Task: estimate the r²SCAN result for intermetallic TiAu₂ in I4/mmm (under biaxial strain of +1.2% in the (100) plane).
Answer: minimum optical phonon frequency ω_min at the Γ point (imaginary modes negative) 112.3 1/cm

Task: estimate the PET-OMAD-S (machine-learned potential) result for WTi₄C₅ (tungsten titanium carbide) in R3m.
Answer: minimum optical phonon frequency ω_min at the Γ point (imaginary modes negative) 68.12 1/cm

Q: What does PBEsol give for intermetallic Ti₆InBi in Pm3̄?
A: The minimum optical phonon frequency ω_min at the Γ point (imaginary modes negative) is 78.12 1/cm.

Q: What does r²SCAN give for HfK₂TeO₆ in Fm3̄m (+1.2% [001] uniaxial strain)?
A: The minimum optical phonon frequency ω_min at the Γ point (imaginary modes negative) is 138.2 1/cm, the ⟨ε∞⟩ is 3.867, the isotropically averaged refractive index n(λ → ∞) is 1.967 and the linear birefringence (e-ray index minus o-ray index) is 0.005.

Q: What does PET-MAD-S 1.6+D3(BJ) (machine-learned potential) give for CaSiAs₂ in I4̄2d?
A: The minimum optical phonon frequency ω_min at the Γ point (imaginary modes negative) is 54.67 1/cm.

Q: What does PBEsol give for chalcopyrite MgSiN2 in I-42d?
A: The minimum optical phonon frequency ω_min at the Γ point (imaginary modes negative) is 292.0 1/cm, the average κL at room temperature is 57.06 W/m·K, the phonon thermal conductivity perpendicular to the c-axis at room temperature is 59.32 W/m·K, the κph ∥ c at room temperature is 52.55 W/m·K and the orientation-averaged phonon thermal conductivity at room temperature for isotopically pure material is 60.52 W/m·K.
Measurements on MgSiN2 (Pna21) find a thermal conductivity of 23 W/(m K) (polycrystal, 300 K) and a thermal conductivity of 21.9 W/(m K) (ceramic).

Q: What does PBEsol give for GaIn₄AsSb₄ in Imm2 (under biaxial strain of -1.2% in the (001) plane)?
A: The minimum optical phonon frequency ω_min at the Γ point (imaginary modes negative) is 31.41 1/cm.

Task: estimate the rev-vdW-DF2 result for SnI₄ (tin iodide) in P4̄3m.
Answer: minimum optical phonon frequency ω_min at the Γ point (imaginary modes negative) 40.42 1/cm

Task: estimate the r²SCAN result for CsAgSnCl₆ (cesium silver tin chloride) in P312.
Answer: minimum optical phonon frequency ω_min at the Γ point (imaginary modes negative) 20.05 1/cm

Q: What does PET-OMAD-S+D3(BJ) (machine-learned potential) give for HgMgSe₂ (mercury magnesium selenide) in Pmc2₁ (under biaxial strain of +1.2% in the (001) plane)?
A: The minimum optical phonon frequency ω_min at the Γ point (imaginary modes negative) is 10.53 1/cm.

Task: estimate the r²SCAN result for Al3N2P in Imm2 (-1.6% biaxial strain in the (001) plane).
Answer: minimum optical phonon frequency ω_min at the Γ point (imaginary modes negative) 190.8 1/cm

Q: What does r²SCAN give for GaAl5N6 in P3m1 (-1% uniaxial strain along [0001])?
A: The minimum optical phonon frequency ω_min at the Γ point (imaginary modes negative) is 97.90 1/cm, the average κL at room temperature is 144.4 W/m·K, the phonon thermal conductivity perpendicular to the c-axis at room temperature is 183.9 W/m·K and the orientation-averaged phonon thermal conductivity at room temperature for isotopically pure material is 149.4 W/m·K.

Task: estimate the PBEsol result for Pb₃SnSTe₃ in Pmm2.
Answer: minimum optical phonon frequency ω_min at the Γ point (imaginary modes negative) 18.02 1/cm

Q: What does r²SCAN give for intermetallic PtNi₃ in R3̄m (+1.5% [11̄00]/[0001] shear strain)?
A: The minimum optical phonon frequency ω_min at the Γ point (imaginary modes negative) is 80.26 1/cm.

Task: estimate the SG4 result for RbLi₂YCl₆ (rubidium lithium yttrium chloride) in R3̄ (6 GPa).
Answer: minimum optical phonon frequency ω_min at the Γ point (imaginary modes negative) 51.04 1/cm, ⟨ε∞⟩ 2.946, isotropically averaged refractive index n(λ → ∞) 1.716 and linear birefringence (e-ray index minus o-ray index) -0.096

Task: estimate the PBEsol result for MnGa2In6 in P-62m (remark: doubtful: it relaxed to a cell whose proportions differ from the given one's by over 8%).
Answer: minimum optical phonon frequency ω_min at the Γ point (imaginary modes negative) 40.42 1/cm

Q: What does PBEsol give for intermetallic RuRh₂Ag in P3m1 (in the RuCo₂Ag lattice)?
A: The minimum optical phonon frequency ω_min at the Γ point (imaginary modes negative) is 93.38 1/cm.

Q: What does EAM (force field) give for intermetallic CoAgCu₂ in R3m?
A: The minimum optical phonon frequency ω_min at the Γ point (imaginary modes negative) is 59.80 1/cm.

Q: What does PBEsol give for Pb2HgSn3Se6 in C2/m (-3% uniaxial strain along [010], other dimensions held)?
A: The minimum optical phonon frequency ω_min at the Γ point (imaginary modes negative) is 27.51 1/cm.

Task: estimate the MACE-MPA-0 (machine-learned potential) result for TiIrRhIn in I-4m2.
Answer: minimum optical phonon frequency ω_min at the Γ point (imaginary modes negative) 115.6 1/cm

Q: What does r²SCAN give for Y₄AsBiSb₂ in Cmmm (under biaxial strain of -2.4% in the (001) plane)?
A: The minimum optical phonon frequency ω_min at the Γ point (imaginary modes negative) is 66.96 1/cm.

Task: estimate the PBEsol result for Al₃In₂P₃Sb₂ in R3m (in the Ga₂Al₃P₃Sb₂ lattice).
Answer: minimum optical phonon frequency ω_min at the Γ point (imaginary modes negative) 14.14 1/cm

Q: What does r²SCAN give for YCd₂NbO₆ (yttrium cadmium niobium oxide) in R3?
A: The minimum optical phonon frequency ω_min at the Γ point (imaginary modes negative) is 79.94 1/cm, the ⟨ε∞⟩ is 4.753, the isotropically averaged refractive index n(λ → ∞) is 2.180 and the linear birefringence (e-ray index minus o-ray index) is -0.074.

Task: estimate the PBEsol result for IrPTe in P2₁3.
Answer: minimum optical phonon frequency ω_min at the Γ point (imaginary modes negative) 107.4 1/cm, ⟨ε∞⟩ 18.17, average κL at room temperature 37.36 W/m·K, orientation-averaged phonon thermal conductivity at room temperature for isotopically pure material 40.46 W/m·K, isotropically averaged refractive index n(λ → ∞) 4.263 and linear birefringence (e-ray index minus o-ray index) 0.000